Calculations on Pb2HfSnO6 in Fm-3m, cubic with LDA (remark: doubtful) yield a hole effective mass (harmonic mean over directions) of 0.771 m_e.

With r2SCAN+rVV10, we obtain for C24H16Cl4Cu2FeN8 in P-1, triclinic a bulk modulus of 19 GPa.

With r2SCAN + spin-orbit coupling, we obtain for holes in the valence band of ScGaO3 in P63cm, hexagonal a highest power factor normalised by the relaxation time at 300 K of 35 ×10¹⁰ W/(m K² s), a highest power factor normalised by the relaxation time at 600 K of 47 ×10¹⁰ W/(m K² s) and a highest power factor normalised by the relaxation time at 900 K of 47 ×10¹⁰ W/(m K² s).

Calculations on Ni3IrGa4 in I4/mmm, tetragonal with r2SCAN yield a spectral extent of optical hyperbolicity of 0.00 eV and an avg. Im ε_inter for λ from 800 to 2500 nm of 42.

With r2SCAN+rVV10, we obtain for La4Ni3Bi8 in P-4m2, tetragonal a crystallographic density D_x of 9.69 g/cc.

Calculations on Li4Pu3S8 in R-3m, rhombohedral with r2SCAN yield a nearest-neighbour bond length d(Li–S) of 2.38 Å, a shortest Li–Li bond length of 2.62 Å and a nearest-neighbour bond length d(Pu–S) of 2.69 Å.

Calculations on KCrF4 in Cmcm with r2SCAN+U yield a Néel transition temperature of 32 K, a magnetic transition temperature (MFA) of 82 K, a Curie–Weiss temperature of -82 K, a width of the magnon spectrum of 14 meV and a speed of the fastest magnons of 7.0 km s⁻¹. Measurements on KCrF4 (α, Pnma) find a Néel temperature of 4 K (upper of two successive transitions) and a Curie-Weiss temperature of -75 K (polycrystal, Curie-Weiss fit above 250 K, magnetic susceptibility).

With r2SCAN+U, we obtain for Ba6Mn5O16 in Cmce, orthorhombic a stiffness coefficient c11 of 183 GPa, a stiffness coefficient c12 of 67.6 GPa, a stiffness coefficient c13 of 52.8 GPa, a stiffness coefficient c22 of 175 GPa, a stiffness coefficient c23 of 87.1 GPa and a stiffness coefficient c33 of 140 GPa.

With r2SCAN, we obtain for CrFeCoSi in F-43m a magnetic moment of 0.8 μ_B/atom. In the lab, CrFeCoSi (alloy, Fm-3m) shows a saturation moment per atom of 0.705 μB (saturation magnetization).

With r2SCAN+U, we obtain for Mn5SnO8 in C2, monoclinic a zz component of the Sn electric-field-gradient tensor in its principal axis system of -1.22 ×10²¹ V/m² and a quadrupole asymmetry parameter for tin of 0.44.

With optB88-vdW, we obtain for AlBAs2 in P-4m2, tetragonal (+1.5% biaxial strain in the (001) plane) a mean atomic volume of 19 Å³ per atom.

With r2SCAN, we obtain for NaHSe in Ama2, orthorhombic a computed maximum bandgap in the neighbourhood of the Fermi energy of 3.161 eV and a computed occupied-unoccupied gap of 3.161 eV.